Calculated properties

When Lu2BeO4 (Pnma) is calculated with DFT (r2SCAN), the heat of formation is -3.57 eV/atom. We ran MACE-MPA-0 (machine-learned potential) on zirconium germanate (P21/c, monoclinic) and found that its heat of formation is -2.54 eV/atom. When gamma-CuI (F-43m) is calculated with DFT (PBEsol), the cell volume per atom is 26.1 A^3/atom. In experiments on CuI (F-43m), the volume is 29.08 Å³/atom (diffraction). We ran r2SCANh on FeS2Tl (P42/mmc, tetragonal) and found that its r²SCANh bandgap E_g is 1.52 eV and its ΔE_g (smallest vertical gap minus band gap, r²SCANh) is 0.20 eV.